First-principles data

barium strontium vanadium oxide BaSrV₂O₆ (space group P6₃/mmc)
functional: r²SCAN, for the best-conducting or the mean polarisation
energy of the lowest-lying plasmon mode for the most conducting or the mean polarization: 1.41 eV

Ag₃TeS₃ (space group P2₁/m)
functional: r²SCAN
DOS at EF with SOC: 0.27 per eV per atom

Ca₁₀(AsO₄)₆Se (space group P-3)
functional: r²SCAN shifted to the HSE06 gap
static refractive index n(0): 1.79
high-frequency dielectric constant ε∞: 3.21
optical constant n at 589 nm: 1.82
long-wavelength refractive-index anisotropy: 0.000
birefringence value (Δn) at λ = 589 nm: 0.001
Abbe no.: 41

Hg₇Se₆Te (space group R3m), at 0.5 GPa
functional: BEEF-vdW
mean atomic volume: 32 A^3/atom

Hf₄ZnC₂As (space group P-6m2)
functional: r²SCAN
dNN(Hf–C): 2.30 Å
dNN(Hf–As): 2.72 Å
dNN(Hf–Zn): 2.94 Å

P21/m MoTe2(001) on Fd-3m YPt2(111)
functional: r²SCAN+rVV10
work of separation per unit area: 1.43 J m-2
shortest interatomic distance across the interface: 2.56 Å
contact potential difference (CPD): 1.02 eV

brownmillerite-type Sr₂MnGaO₅
functional: r²SCAN+U
phonon contribution to the Helmholtz free energy (T = 50 K): 58 meV per atom
phonon contribution to the Helmholtz free energy (T = 100 K): 56 meV per atom
phonon contribution to the Helmholtz free energy (T = 200 K): 46 meV per atom
phonon contribution to the Helmholtz free energy (T = 298 K): 27 meV per atom
phonon contribution to the Helmholtz free energy (T = 600 K): -69 meV per atom
phonon contribution to the Helmholtz free energy (T = 1000 K): -252 meV per atom

Y₂Cu₄Ga₃Al intermetallic (space group P-4m2)
functional: r²SCAN
mean atomic volume: 17 A^3/atom

manganese aluminum silicide MnAl₆Si₂ (space group P-62m)
functional: r²SCAN
calculated energy gap: 0.0 eV

NaLiPo (space group P4/nmm)
functional: r²SCAN+rVV10
energy above hull (E_hull): 0.0 meV per atom
cohesive energy Ec: 2.72 eV/atom
mass density: 4.97 g/cm³
energy of formation including the spin-orbit interaction: -0.912 eV/atom

LaAsS₃ (100) (space group Pna2₁), S-terminated, with S beneath
functional: r²SCAN
specific surface energy: 0.5 J m-2

BaLaGaTiO₆ (space group F-43m)
functional: r²SCANh
remark: without LO-TO splitting
maximum zone-center phonon frequency (no LO-TO splitting): 794 cm-1

Mg₂AgAu₃ intermetallic (space group P4/mmm)
functional: r²SCAN
E_form: -0.4 eV/atom

CaSnO₃–KTaO₃ heterointerface on a (001) Sr₀.₅Pb₀.₅TiO₃ substrate
functional: a dielectric-dependent hybrid + SOC
valence band discontinuity ΔEv (positive if higher in the first layer): -0.550 eV
calculated Eg(first layer): 5.129 eV
calculated Eg(second layer): 3.836 eV

platinum aluminum tantalum oxide PtAlTaO₆ (space group P4₂nm)
functional: r²SCAN
dNN(Al–O): 1.89 Å
dNN(Ta–O): 1.96 Å
dNN(Pt–O): 2.00 Å

Fe4Ni (space group Fmmm)
functional: r²SCAN
CIE L*: 79
color coordinate a*: 0.00
CIELAB yellow-blue coordinate b*: 2
CIELAB chroma C*: 2

Al₅N₂As₂Sb (space group R3m)
functional: PET-OMAD-S (machine-learned potential)
lowest Γ-point phonon frequency excluding acoustic modes (imaginary reported as negative): 44.42 cm-1

Cu12Cd6Si5As2Te11S12 (space group P1)
functional: r²SCANh
mean atomic volume: 23 A^3/atom

KGaAs₂O₇ (001) (space group P-1)
functional: r²SCAN
remark: perhaps lowered by a distortion
specific surface energy: 0.5 J m-2

GeVMoO₆ (space group Pc)
functional: r²SCAN+U
energy above hull (E_hull): 16 meV per atom
mass density: 5.69 g/cm³

titanium tantalum vanadium nitride Ti₂TaVN₆ (space group P-4m2)
functional: the learned potential PET-OMATPES, at its own relaxed structure and not DFT's
volume after relaxation with a machine learning potential: 10.65 A^3/atom
ML-potential energy of formation for structures optimised with the same potential: -1.256 eV/atom
machine-learned force field energy above the hull of competing phases at MLFF-optimised geometries: 125 meV per atom

HfMn2 (space group R-3m)
functional: r²SCAN
density of states at the Fermi level: 0.63 per eV per atom

iron indium oxide FeInO₄ (space group P2₁/c)
functional: r²SCAN
density of states N(E) averaged over approximately EF ± 0.4 eV: 0.134 states/eV per atom
spin polarization near EF: -34.67 %
largest on-site spin moment: 2.490 μB

SrPd2Al9 (space group I41/amd)
functional: r²SCAN
mean Bader charge on strontium atoms: 1.30 e
mean Bader charge on palladium atoms: -2.98 e
mean Bader charge on aluminum atoms: 0.52 e

magnesium aluminum selenide MgAl₂Se₄ (space group I-42m)
functional: r²SCAN+rVV10
Mg RMS displacement per axis at 298 K: 0.117 Å
Al RMS displacement per axis at 298 K: 0.103 Å
Se RMS displacement per axis at 298 K: 0.104 Å

Cs₂VO(P₂O₇) (space group Pnma)
functional: r²SCAN+U
Pugh's ductility index (B/G): 2.61
vl: 3.65 km s⁻¹
S-wave velocity VS: 1.84 km s⁻¹
mean acoustic wave velocity: 2.06 km s⁻¹
Debye temperature: 234 K
minimum phonon thermal conductivity: 0.60 W/m·K

lithium barium phosphide Li₃BaP₂ (space group C2/m)
functional: r²SCAN
hole eff. mass (b direction): 0.36 m_0
m* of holes at 4° from the c-axis: 0.80 m_0
effective hole mass along a direction tilted 4° from the normal to the b–c plane: 8.6 m_0

P in place of Si at the interface of C54-TiSi2(010) on Si(001), 1.35×10¹⁴ per cm²
functional: r²SCAN
remark: a nearly equal site gives another shift; an idealized interface; this method failed its lab check
n-type Schottky barrier height: 0.27 eV
hole barrier height: 0.51 eV

platinum telluride Pt₂Te₃ (space group R-3c)
functional: r²SCAN+rVV10
occupation n_5d per Pt atom: 8.8
normalized first moment of the occupied Pt 5d projected density of states about EF: -3.95 eV
occupation n_5s per Te atom: 1.9
normalized first moment of the occupied Te 5s projected density of states about EF: -12.10 eV
occupation n_5p per Te atom: 4.1
normalized first moment of the occupied Te 5p projected density of states about EF: -4.07 eV

CoSO₄ (space group Pnma)
functional: r²SCAN+U
average linear thermal expansivity at T = 300 K: 12.4 ppm/°C
full-QHA average linear expansion coefficient α at 300 K: 13.5 ppm/°C
average Gruneisen parameter at 300 K: 1.24
rate of pressure rise with temperature at constant volume at 300 K: 2.9 MPa/K
ZPE-induced relative change in equilibrium volume: 0.88 % of volume
mean atomic volume Vat (T = 300 K): 11.61 A^3/atom
expt.: volume = 11.45 Å³/atom (diffraction)

Ba3BiO3Cl3 (space group Pnma)
functional: r²SCAN and r²SCAN+rVV10
highest longitudinal-optic (LO) polar mode frequency: 616 cm-1

FePdSbO6 (space group P-31c), at 600 K
functional: r²SCAN+U
lattice thermal conductivity (κl) along [100]: 6.4 W/m·K
lattice contribution to the b-axis thermal conductivity: 6.4 W/m·K
lattice part of the thermal conductivity along c: 5.0 W/m·K